DFT (PBEsol) run on Pt3Pd2In (Fddd), at 2.5 GPa finished: average volume per atom = 15.3 Å³/atom
SOGGA11 run on Rh4CuNiAl6 (C2/m) finished: average volume per atom = 13.5 Å³/atom
DFT (r2SCAN) run on L21-Ni2TiAl finished: average volume per atom = 12.6 Å³/atom
SCAN run on LiSrPO4 (P61) finished: average volume per atom = 12.5 Å³/atom
DFT (r2SCAN) run on Na3ErTm2S6 (C2/m) finished: average volume per atom = 22.0 Å³/atom
DFT (PBEsol) run on Ti2NiZn5 (I4/mmm), -0.5% biaxial strain in the (110) plane finished: average volume per atom = 13.6 Å³/atom
DFT (r2SCAN) run on Ce2C2Cl (C2/c) finished: average volume per atom = 19.7 Å³/atom
hybrid DFT (HSE06) run on LaCoAgSi2 (F222) finished: average volume per atom = 18.4 Å³/atom
DFT (r2SCAN) run on BaEuAg2Se2F2 (P4mm) finished: average volume per atom = 21.1 Å³/atom
DFT (PBEsol) run on ordered Si0.1Ge0.9 (I-4m2) finished: average volume per atom = 22.5 Å³/atom
DFT (PBEsol) run on BaIr2Sb2 (I4/mmm) finished: average volume per atom = 24.1 Å³/atom
DFT (r2SCAN) run on LaAu4Sn6 (I-42m) finished: average volume per atom = 25.8 Å³/atom
DFT (r2SCAN) run on SrNi4Sn12 (Im-3) finished: average volume per atom = 23.0 Å³/atom
LAK run on alpha-quartz silica (P3_221) finished: average volume per atom = 12.5 Å³/atom; vs expt.: volume 12.55 Å³/atom (diffraction)
HSE06+D3(BJ) run on ZrTi2Se6 (P-3m1) finished: average volume per atom = 21.4 Å³/atom
DFT (PBEsol) run on MoAl4 (Cm) finished: average volume per atom = 15.8 Å³/atom
r2SCAN+rVV10 run on 4H-lead iodide (P6_3mc) finished: average volume per atom = 42.4 Å³/atom; vs expt.: volume 41.84 Å³/atom (diffraction)
DFT (r2SCAN) run on potassium molybdate (C2/m) finished: average volume per atom = 18.1 Å³/atom; vs expt.: volume 18.21 Å³/atom (diffraction)
DFT (r2SCAN) run on Au2Cu (Cmcm) finished: average volume per atom = 15.7 Å³/atom
MACE-MPA-0 (machine-learned potential) run on In3GaN4 (R-3m) finished: average volume per atom = 12.1 Å³/atom
DFT (PBEsol) run on CoPt7 (Fm-3m), -2% isotropic strain within the (001) plane finished: average volume per atom = 14.3 Å³/atom
DFT-LDA run on Ga2Al3PBi4 (R3m) finished: average volume per atom = 28.9 Å³/atom
r2SCAN0 run on LuNi (Pnma) finished: average volume per atom = 18.6 Å³/atom
vdW-DF3-opt1 run on silver chloride (P6_3/mmc) finished: average volume per atom = 20.2 Å³/atom; vs expt.: AgCl (Fm-3m): volume 21.33 Å³/atom (diffraction)
DFT (r2SCAN) run on Fr2HgF6 (Fm-3m) finished: average volume per atom = 22.6 Å³/atom
DFT (r2SCAN) run on Nd2W2C3 (C2/m) finished: average volume per atom = 15.9 Å³/atom
BEEF-vdW run on C22H10Cl4N2 (P-1) finished: average volume per atom = 13.7 Å³/atom; vs expt.: volume 12.57 Å³/atom (174 K, diffraction)
vdW-DF2 run on Ti2AlC MAX phase (P6_3/mmc) finished: average volume per atom = 14.5 Å³/atom
r2SCAN+D3(BJ)-ATM run on ZnBiCl (Cmcm) finished: average volume per atom = 28.2 Å³/atom
DFT (PBEsol) run on Rb2HfIBr5 (I4mm) finished: average volume per atom = 34.8 Å³/atom
HISS run on PbSnTe2 (R3m), +2.4% strain applied along the [1-100] axis finished: average volume per atom = 35.3 Å³/atom
DFT (PBEsol) run on Sc3Nb4FeC8 (R-3m) finished: average volume per atom = 11.0 Å³/atom